Calculated properties

- rhombohedral RbNa2UBr6 (R3, no. 146): r2SCAN+U EFG Vzz (Rb) 1.94 ×10²¹ V/m², η of the EFG at Rb 0.00, Rb NQCC (absolute value) 6.27 MHz, highest ν_NQR(Rb) 3.13 MHz
- NaSr3Gd(PO4)3F (P-3): DFT (r2SCAN) Gd magnetic moment 6.90 Bohr magnetons
- Cu2InO4 (I41/a), (211) surface, ending in Cu over O, from the bulk band edges: hybrid DFT (HSE06) surface electron affinity χ 4.89 eV
- BaSrZn10 (Pmmm): DFT (r2SCAN) unscreened Drude plasma energy 5.18 eV, smallest eigenvalue of the unscreened plasma frequency tensor 4.29 eV, first (lowest) plasmon energy 11.04 eV, plasmonic quality factor −ε1/ε2 at 633 nm 0.19, fraction of incident sunlight absorbed by an opaque specimen 31 %, T_lum (film thickness 10 nm) 15 %
- film of tetragonal CdGeAs2(110) on tetragonal CuInSe2(110): r2SCAN+rVV10 with HSE06 band edges ΔEv (CdGeAs2 relative to CuInSe2) 0.359 eV, ΔEc (CdGeAs2 relative to CuInSe2) 0.0711 eV
- triclinic Tl2Mo2O7 (P-1, no. 2): DFT (r2SCAN) convex hull distance ΔE_hull 0.0 meV atom⁻¹, crystal binding energy relative to isolated atoms 5.05 eV per atom, ρ_calc 6.33 g/cm^3, DFT+SOC formation energy -1.809 eV per atom
- orthorhombic AgInSnSe3 (Cmcm, no. 63): r2SCAN+rVV10 me*[100] 0.28 m₀, electron effective mass along the b axis 0.44 m₀, c-axis electron effective mass 0.44 m₀
- film of InSe(0001) [P-6m2] on hexagonal MoTe2(0001), lattice match 2: r2SCAN+rVV10 with HSE06 band edges ΔEv (InSe relative to MoTe2) -0.443 eV, ΔEc (InSe relative to MoTe2) -0.550 eV
- triclinic InSe3 (P1, no. 1): HSE06 with spin–orbit coupling intrinsic thermopower at 900 K with a scattering rate proportional to the density of states -755 uV/K
- trigonal FeMn2Pt3 (P3m1, no. 156): optPBE-vdW (remark: not the ground state) density of states N(E) averaged over approximately EF ± 0.2 eV 1.060 states/eV per atom, spin polarization around the Fermi energy 10.20 %, maximum local spin moment 3.449 Bohr magnetons
- rhombohedral Bi2Se2S (R3m, no. 160): r2SCAN with spin–orbit coupling (remark: The undoped crystal's own electrons and holes change the coefficient by 10 μV/K or more up to 10¹⁸ per cm³ at 300 K, up to 10¹⁹ at 600 K and up to 10²⁰ at 900 K, and the second set's often at heavier doping and lower temperature too. Those values, of which some even have their sign reversed, hang on the gap, and on giving electrons and holes the same relaxation time. r2SCAN usually makes a gap too narrow. HSE06 gives these bands a gap of 0.38 eV) 300 K thermoelectric power (TEP) without doping -182 uV/K, 600 K thermoelectric power (TEP) without doping -103 uV/K
- monoclinic MnAlO(PO4) (P2_1/c, no. 14), at a temperature of 300 K: r2SCAN+U κL along a in a single 100 nm grain 3.0 W m⁻¹ K⁻¹, intragrain lattice thermal conductivity along b for a grain size of 100 nm 3.2 W m⁻¹ K⁻¹, κL along c in a single 100 nm grain 4.2 W m⁻¹ K⁻¹
- Rb2CaMnBr6 (R-3): r2SCAN+U+rVV10 Ca NQCC (absolute value) 0.421 MHz, highest ν_NQR(Ca) 0.090 MHz, EFG Vzz (Mn) 0.33 ×10²¹ V/m², η of the EFG at Mn 0.00, Mn NQCC (absolute value) 2.66 MHz, highest ν_NQR(Mn) 0.798 MHz
- tetragonal ordered Mg0.5Zn0.5Te (P-4m2, no. 115), neutral zinc vacancy, Zn-rich limit: r2SCAN+rVV10 formation enthalpy 3.14 eV
- Bi3InMo2O12 (C2/c), O vacancy, site 8f at 0.1 0.04 0.72, in the growth that favours it most: r2SCAN with HSE06 band edges (remark: further charges may be stable) defect formation energy of the +2 charge state for EF at the valence band edge -3.92 eV, defect formation energy of the 0 charge state for EF at the valence band edge 2.53 eV
- orthorhombic Cs4Au2Cl (Fdd2, no. 43): DFT (r2SCAN) EFG Vzz (Cl) -0.27 ×10²¹ V/m², η of the EFG at Cl 0.15, Cl NQCC (absolute value) 0.530 MHz, highest ν_NQR(Cl) 0.266 MHz
- orthorhombic K3Ag2O4 (Cmcm, no. 63): DFT (r2SCAN) occupation n_3p per K atom 5.9, normalized first moment of the occupied K 3p projected density of states about the VBM -13.38 eV, occupation n_4d per Ag atom 9.2, normalized first moment of the occupied Ag 4d projected density of states about the VBM -4.59 eV, occupation n_2p per O atom 5.1, normalized first moment of the occupied O 2p projected density of states about the VBM -2.60 eV
- monoclinic C3H4N6O (P2_1/c, no. 14): r2SCAN+rVV10 cell volume per atom 9.5 Å^3/atom [measured: volume = 10.09 Å³/atom (200 K, diffraction)]
- triclinic MgCr2O2(PO4)2 (P1, no. 1): r2SCAN+U mean Bader basin volume V_Bader of Mg 5.0 Å3, mean Bader basin volume V_Bader of Cr 6.8 Å3, mean Bader basin volume V_Bader of P 2.8 Å3, mean Bader basin volume V_Bader of O 14.1 Å3
- alpha-LiAlSi2O6: optB88-vdW C33 266 GPa, C44 97.0 GPa, C66 76.9 GPa
- orthorhombic Eu2Ir2GeC (Immm, no. 71): DFT (r2SCAN) unscreened Drude plasma energy 3.28 eV, smallest eigenvalue of the unscreened plasma frequency tensor 1.12 eV, first (lowest) plasmon energy 12.53 eV, plasmonic quality factor −ε1/ε2 at 633 nm 0.30, fraction of incident sunlight absorbed by an opaque specimen 51 %, T_lum (film thickness 10 nm) 50 %
- m-Ni4B3: DFT (r2SCAN) percentage lattice strain Δa/a at 1% volume dilatation 0.12, per cent change in b-axis length for a unit-cell volume change of 1 per cent 0.41, percent c-axis strain at 1% volumetric strain 0.42
- trigonal Ga2Al4O9 (P-3c1, no. 165), at a temperature of 600 K: DFT (r2SCAN) lattice thermal conductivity along the a axis 6.8 W m⁻¹ K⁻¹, b-direction phonon thermal conductivity kph 6.8 W m⁻¹ K⁻¹, lattice part of the thermal conductivity along c 8.1 W m⁻¹ K⁻¹
- orthorhombic Ca5Cd2 (Ibam, no. 72): DFT (r2SCAN) principal plasma energy ratio ħω_p,mid/ħω_p,max 0.87, flat-surface solar absorptance 31 %, luminous transmittance in daylight (10 nm film) 49 %, plasmonic quality factor −ε1/ε2 at 633 nm 1.19, R at 633 nm 69 %, ΔR between polarizations at 633 nm 13 points